Computed values

Calculations on the (010) facet of SnGe7B24 (space group Cm, #8) with r2SCAN yield a surface energy of 1.81 J/m2.

Calculations on MnCuTlSe2 (space group I-4m2, #119) with r2SCAN shifted to the HSE06 gap yield a refractive index at 589 nm (E ⊥ c) of 3.59 and an index of refraction along c at a wavelength of 589 nm of 3.44.

Calculations on PbBi2S4 (space group R-3m) with rVV10 yield a CBM effective mass of 0.21 m0.

With r2SCAN, we obtain for NbGa3 on diamond(110) an interfacial energy of 3.76 J/m2.

With r2SCAN+rVV10, we obtain for Bi3Sn3La8 (space group C2, #5) a C11 of 86.0 GPa, a C12 of 30.4 GPa, a C13 of 40.1 GPa, a C22 of 98.0 GPa, a C23 of 30.3 GPa and a C33 of 85.2 GPa.

Calculations on Ga3AlIn2Se6 (space group P-1, #2) (ordered, space group P-1, 40% unlike pairs) with rev-vdW-DF2 yield a hole eff. mass (directional harmonic avg.) of 1.056 m0 and a configurational energy (Cm ordering taken as zero) of 0.264 meV/atom.

With r2SCAN, we obtain for InMg2N (space group P63/mmc, #194) an average atomic basin volume of magnesium from Bader analysis of 5.9 Å3, an average atomic basin volume of indium from Bader analysis of 34.9 Å3 and an average atomic basin volume of nitrogen from Bader analysis of 21.1 Å3.

Calculations on Li2BaSrSb2 (space group P-4m2) with HSE06 yield a calculated band-gap energy of 2.06 eV.

Calculations on Se2Cl2 (space group P21/c, #14) with r2SCAN+rVV10 yield a vibrational free energy at 50 K of 24 meV/atom, a vibrational free energy at 100 K of 16 meV/atom, a vibrational free energy at 200 K of -12 meV/atom, a vibrational free energy at 298 K of -52 meV/atom, a vibrational free energy at 600 K of -216 meV/atom and a vibrational free energy at 1000 K of -493 meV/atom.

With r2SCAN shifted to the HSE06 gap, we obtain for complex perovskite Nb2MgCa3O9 a n(0) of 2.05, an ε∞ of 4.20, a refractive index at a wavelength of 589 nm of 2.10, a static electronic birefringence of 0.030, a 589 nm birefringence of 0.032 and an Abbe value of 29.

With r2SCAN, we obtain for Ag6BaF12 (space group R-3m, #166) a net magnetic moment μ of 0.00 μB per atom.

Calculations on AlIrFeZr (space group F-43m, #216) with r2SCAN yield a bulk modulus B0 of 206 GPa.

With r2SCAN, we obtain for VYO4 (space group P4/nbm, #125) a bulk modulus B0 of 153 GPa. Experiment gives VYO4 (I41/amd) a bulk modulus of 138 GPa.

With r2SCAN + spin-orbit coupling, we obtain for CB electrons in low albite (AlNaSi3O8) a thermoelectric power (TEP) at 600 K with doping of 1e+18 per cubic centimetre of -493 uV/K, a thermoelectric power (TEP) at 600 K with doping of 1e+19 per cubic centimetre of -297 uV/K and a thermoelectric power (TEP) at 600 K with doping of 1e+20 per cubic centimetre of -122 uV/K.

Calculations on GaAg2Ce (space group Fm-3m, #225) with SevenNet-0 (machine-learned potential) yield a softest optical mode frequency at q = 0 (negative if unstable) of 80.98 1/cm.

Calculations on Fr2PtH2 (space group I4/mmm) with r2SCAN+rVV10 shifted to the HSE06 gap yield a calculated E_onset − Eg of 0.03 eV, an absorption threshold for vertical transitions at α = 10 μm⁻¹ of 2.21 eV, a linear absorption coefficient (direct transitions, 589 nm) of 4.0 per μm and an ideal solar cell efficiency η (thickness L = 0.5 μm, direct absorption) of 20.8 %.

Calculations on CB electrons in Au3GeP7 (space group P21/m, #11) with HSE06 + spin-orbit coupling yield a thermoelectric power (TEP) at 600 K with doping of 1e+18 per cubic centimetre of -9 uV/K, a thermoelectric power (TEP) at 600 K with doping of 1e+19 per cubic centimetre of -21 uV/K, a thermoelectric power (TEP) at 600 K with doping of 1e+20 per cubic centimetre of -86 uV/K and a thermoelectric power (TEP) at 600 K with doping of 1e+21 per cubic centimetre of -37 uV/K.

Calculations on AgF (space group P-6m2, #187) with r2SCAN yield a main component Vzz of the EFG tensor at Ag of -5.23 ×10²¹ V/m², an Ag quadrupolar asymmetry parameter ηQ of 0.00, a main component Vzz of the EFG tensor at F of 4.28 ×10²¹ V/m² and a F quadrupolar asymmetry parameter ηQ of 0.00.

Calculations on ScAu3O6 (space group P-1, #2) (temp. 600 K) with r2SCAN yield a wavenumber below which vibrational modes carry 50% of the heat current of 59 1/cm and a wavenumber below which vibrational modes carry 90% of the heat current of 161 1/cm.

Calculations on Zr2ScC2 (space group Immm, #71) with r2SCAN yield a main component Vzz of the EFG tensor at Sc of 5.63 ×10²¹ V/m², a Sc quadrupolar asymmetry parameter ηQ of 0.04, a magnitude of the Sc quadrupole coupling constant of 29.9 MHz, a highest-frequency Sc NQR line of 6.41 MHz, a main component Vzz of the EFG tensor at Zr of -9.47 ×10²¹ V/m² and a Zr quadrupolar asymmetry parameter ηQ of 0.29.

With r2SCAN, we obtain for Ti at the vanadium position (6-fold site) in V2Nb (space group P63/mmc, #194) (substitution level 1/24) a substitution energy of 0.55 eV.

With r2SCAN with HSE06 band edges, we obtain for an O interstitial in TiSrO3 (space group Imma, #74) (under the most favorable growth conditions for the defect) (remark: further charges may be stable; By its imaginary polar vibration the perfect crystal would distort at 0 K, and these numbers are for the undistorted form) a defect formation energy at mid-gap of 2.83 eV.

With r2SCAN+rVV10, we obtain for Cs2SbHCl6 (space group Cm, #8) a nearest-neighbour H–Cl distance of 1.50 angstrom, a nearest-neighbour Sb–Cl distance of 2.44 angstrom and a nearest-neighbour Cs–Cl distance of 3.60 angstrom.

With HSE06, we obtain for the (10-1) surface of Sr2SiS4 (space group P21/m) (ending in Sr over S, from the bulk band edges) a surface EA of 1.09 eV.

With r2SCAN, we obtain for Ba4Ta2O9 (space group P-3c1) an atomic volume of 17.3 Å³/atom. When Ba4Ta2O9 (P63/m) is measured, the volume is 17.83 Å³/atom (diffraction).

Calculations on hole carriers in MgBa2TeO6 (space group Fm-3m, #225) with HSE06 + spin-orbit coupling yield a thermoelectric power (TEP) at 600 K with doping of 1e+18 per cubic centimetre of 809 uV/K, a thermoelectric power (TEP) at 600 K with doping of 1e+19 per cubic centimetre of 611 uV/K, a thermoelectric power (TEP) at 600 K with doping of 1e+20 per cubic centimetre of 413 uV/K and a thermoelectric power (TEP) at 600 K with doping of 1e+21 per cubic centimetre of 217 uV/K.

Calculations on Ca3SrGeSi3 (space group Pmm2, #25) with r2SCAN yield an unscreened intraband plasma energy of 2.50 eV, a smallest principal Drude plasma energy ħω_p of 1.68 eV, a lowest plasmon excitation energy of 12.80 eV, a solar absorptivity of the opaque material of 63 %, a T_lum (film thickness 10 nm) of 33 % and a hyperbolic spectral bandwidth Δ(ħω) of 0.02 eV.

Calculations on Al3Ni2CoPtRu (space group R3m, #160) (2/2 superlattice) with vdW-DF-cx yield a net magnetic moment μ of 0.22 μB per atom.

With HSE06, we obtain for S at the O position (site 4 of 4) in Al4SnO7 (space group Pmn21, #31) (substitution level 1/28) a calculated max. energy gap near EF of 4.691 eV and a calculated HOMO-LUMO energy gap ΔEHL of 4.691 eV.

With r2SCAN, we obtain for Cd2SnMg2Se5 (space group I4mm) an E_form of -0.89 eV per atom.

With r2SCAN, we obtain for Ga3ScLa (space group Cmcm, #63) an interband imaginary permittivity ε″ at 0.5 eV of 23, an interband imaginary permittivity ε″ at 0.75 eV of 37, an interband imaginary permittivity ε″ at 1 eV of 29, an interband imaginary permittivity ε″ at 1.25 eV of 21, an interband imaginary permittivity ε″ at 1.5 eV of 22 and an interband imaginary permittivity ε″ at 2 eV of 16.

Calculations on Sb2TeSe2 (space group Pnma, #62) (temperature: 600, bands: hse06, carriers: electrons, doping: 19) with perturbation theory (r2SCAN) yield an electronic dielectric constant supplied to AMSET of 19.4.